According to PET-OMAD-S (machine-learned potential), chalcopyrite magnesium germanium arsenide (MgGeAs2) has an isotropically averaged linear thermal expansion coefficient (TEC) at 300 K of 5.319 ×10⁻⁶ K⁻¹, a Grüneisen γ(300 K) of 0.558, a molar heat capacity at constant pressure and 300 K of 92.64 J/(mol K) and a S_298.15 of 133.96 J/(mol K).
According to PET-OMAD-S (machine-learned potential), In2Ag (space group Fm-3m, No. 225) has an isotropically averaged linear thermal expansion coefficient (TEC) at 300 K of 25.02 ×10⁻⁶ K⁻¹, a Grüneisen γ(300 K) of 2.453, a molar heat capacity at constant pressure and 300 K of 77.46 J/(mol K) and a S_298.15 of 143.16 J/(mol K).
According to LDA, rock-salt yttrium antimonide (YSb) (space group Fm-3m, No. 225) has an isotropically averaged linear thermal expansion coefficient (TEC) at 300 K of 10.30 ×10⁻⁶ K⁻¹, a Grüneisen γ(300 K) of 1.492, a molar heat capacity at constant pressure and 300 K of 49.06 J/(mol K) and a S_298.15 of 76.46 J/(mol K).
According to r²SCAN, tetragonal yttrium orthophosphate (YPO4) has an isotropically averaged linear thermal expansion coefficient (TEC) at 300 K of 4.476 ×10⁻⁶ K⁻¹, a basal-plane linear expansion coefficient α_⊥ at 300 K of 4.309 ×10⁻⁶ K⁻¹, a CTE ∥ c at 300 K of 4.810 ×10⁻⁶ K⁻¹, a Grüneisen γ(300 K) of 0.857, a molar heat capacity at constant pressure and 300 K of 98.94 J/(mol K) and a S_298.15 of 90.84 J/(mol K). Experimentally, it has a linear thermal expansion coefficient of 6.2 10⁻⁶/K (zircon, 293 to 1273 K, dilatometer), a linear thermal expansion coefficient of 5.9 10⁻⁶/K (zircon, along c, 293 to 793 K, high-temperature XRD), a heat capacity of 103.81 J/(mol K) (298 K) and a standard entropy of 93.84 J/(mol K) (298.15 K, experimental value quoted from Gavrichev et al. 2010).
According to r²SCAN, PdNi3Si8 (space group Pm-3m, No. 221) has an isotropically averaged linear thermal expansion coefficient (TEC) at 300 K of 10.40 ×10⁻⁶ K⁻¹, a Grüneisen γ(300 K) of 1.800, a molar heat capacity at constant pressure and 300 K of 266.6 J/(mol K) and a S_298.15 of 275.0 J/(mol K).
According to PET-OMAD-S (machine-learned potential), rock-salt yttrium arsenide (YAs) (space group Fm-3m, No. 225) has an isotropically averaged linear thermal expansion coefficient (TEC) at 300 K of 8.437 ×10⁻⁶ K⁻¹, a Grüneisen γ(300 K) of 1.286, a molar heat capacity at constant pressure and 300 K of 48.04 J/(mol K) and a S_298.15 of 68.72 J/(mol K).
At the r²SCAN level, calcite lutetium borate (LuBO3) shows an isotropically averaged linear thermal expansion coefficient (TEC) at 300 K of 2.470 ×10⁻⁶ K⁻¹, a Grüneisen γ(300 K) of 0.479, a molar heat capacity at constant pressure and 300 K of 81.35 J/(mol K) and a S_298.15 of 87.25 J/(mol K). As measured, LuBO3 (R-3c) has a linear thermal expansion coefficient of 11.69 10⁻⁶/K (along c, 293 K, high-temperature powder XRD).
According to PET-OMAD-S (machine-learned potential), Ru2VTi (space group P4/mmm, No. 123) has an isotropically averaged linear thermal expansion coefficient (TEC) at 300 K of 8.019 ×10⁻⁶ K⁻¹, a Grüneisen γ(300 K) of 1.959, a molar heat capacity at constant pressure and 300 K of 93.64 J/(mol K) and a S_298.15 of 114.04 J/(mol K).
According to PBEsol, Ni2ScSi2 (space group Fmmm, No. 69) has an isotropically averaged linear thermal expansion coefficient (TEC) at 300 K of 9.771 ×10⁻⁶ K⁻¹, a Grüneisen γ(300 K) of 1.665, a molar heat capacity at constant pressure and 300 K of 112.40 J/(mol K) and a S_298.15 of 121.70 J/(mol K).
At the r²SCAN level, Mg2SiGeAs4 (space group I-4, No. 82) shows an isotropically averaged linear thermal expansion coefficient (TEC) at 300 K of 4.511 ×10⁻⁶ K⁻¹, a Grüneisen γ(300 K) of 0.543, a molar heat capacity at constant pressure and 300 K of 180.88 J/(mol K) and a S_298.15 of 240.80 J/(mol K).
According to LDA, iron (Fe) (space group Fm-3m, No. 225) (remark: doubtful) has an isotropically averaged linear thermal expansion coefficient (TEC) at 300 K of 8.521 ×10⁻⁶ K⁻¹, a Grüneisen γ(300 K) of 2.151, a molar heat capacity at constant pressure and 300 K of 24.11 J/(mol K) and a S_298.15 of 25.68 J/(mol K). As measured, Fe (Im-3m) has a linear thermal expansion coefficient of 12.1 10⁻⁶/K (pure) and a heat capacity of 25.1 J/(mol K) (298.15 K, evaluated compilation). As measured, Fe (bcc, Im-3m) has a Grüneisen parameter of 1.6. As measured, Fe (α, Im-3m) has a standard entropy of 6.52 cal/(mol K) (298 K).
According to r²SCAN, hafnium disulphide (HfS2) (space group Fd-3m, No. 227) has an isotropically averaged linear thermal expansion coefficient (TEC) at 300 K of 8.894 ×10⁻⁶ K⁻¹, a Grüneisen γ(300 K) of 0.809, a molar heat capacity at constant pressure and 300 K of 68.13 J/(mol K) and a S_298.15 of 88.92 J/(mol K).
According to r²SCAN, RuFe3Si4 (space group Im-3m, No. 229) has an isotropically averaged linear thermal expansion coefficient (TEC) at 300 K of 8.481 ×10⁻⁶ K⁻¹, a Grüneisen γ(300 K) of 2.084, a molar heat capacity at constant pressure and 300 K of 173.20 J/(mol K) and a S_298.15 of 163.04 J/(mol K).
At the r²SCAN level, SrCN2 (space group C2/m) shows an isotropically averaged linear thermal expansion coefficient (TEC) at 300 K of 7.981 ×10⁻⁶ K⁻¹, a Grüneisen γ(300 K) of 0.849, a molar heat capacity at constant pressure and 300 K of 70.40 J/(mol K) and a S_298.15 of 85.52 J/(mol K).
At the PET-OMAD-S (machine-learned potential) level, SrTe2 (space group I4/mcm, No. 140) shows an isotropically averaged linear thermal expansion coefficient (TEC) at 300 K of 20.77 ×10⁻⁶ K⁻¹, a basal-plane linear expansion coefficient α_⊥ at 300 K of 11.55 ×10⁻⁶ K⁻¹, a CTE ∥ c at 300 K of 39.22 ×10⁻⁶ K⁻¹, a Grüneisen γ(300 K) of 1.847, a molar heat capacity at constant pressure and 300 K of 75.90 J/(mol K) and a S_298.15 of 142.23 J/(mol K).
According to PET-OMAD-S (machine-learned potential), Hf2TiIr9 (space group P-3m1) has an isotropically averaged linear thermal expansion coefficient (TEC) at 300 K of 6.997 ×10⁻⁶ K⁻¹, a Grüneisen γ(300 K) of 2.186, a molar heat capacity at constant pressure and 300 K of 290.9 J/(mol K) and a S_298.15 of 425.5 J/(mol K).